Q: What does TM give for monoclinic AuS (gold monosulfide) (space group P2₁/c)?
A: The volume is 19.9 Å³ per atom.

Q: What does DFT (r2SCAN) give for hexagonal LiAcRuH₆ (space group P6̄m2)?
A: The volume is 10.3 Å³ per atom.

Q: What does DFT (r2SCAN) give for orthorhombic Nb₂PdSn₂ (space group Pmna)?
A: The volume is 19.7 Å³ per atom.

Task: estimate the DFT (r2SCAN) result for BaHSi2B2O8F (space group Cm).
Answer: volume 10.5 Å³ per atom

Q: What does PET-MAD-S 1.6 (machine-learned potential) give for Ga2AlN2As (space group P3m1) (at 4 GPa)?
A: The volume is 13.8 Å³ per atom.

Task: estimate the DFT (r2SCAN) result for ScHf4N4 (space group I4/m).
Answer: volume 12.9 Å³ per atom

Task: estimate the r2SCAN+SOC result for tetragonal ordered Y₃ZnAl₀.₅In₁.₅ (space group I4mm).
Answer: volume 24.7 Å³ per atom

Task: estimate the DFT (r2SCAN) result for NiCu2Au (space group P4/mmm).
Answer: volume 12.7 Å³ per atom

Task: estimate the PET-OMat-S (machine-learned potential) result for tetragonal Zr₄CoNi (space group I422).
Answer: volume 18.4 Å³ per atom

Task: estimate the DFT (r2SCAN) result for tetragonal Pd₃CuZn₄ (space group P4/mmm).
Answer: volume 13.6 Å³ per atom

Q: What does DFT (r2SCAN) give for InMo3N5 (space group Cmcm)?
A: The volume is 10.6 Å³ per atom.

As measured, BiInO3 (Pna21) has a volume of 13.99 Å³/atom (diffraction).
Task: estimate the DFT (r2SCAN) result for BiInO3 (space group Pcca).
Answer: volume 15.6 Å³ per atom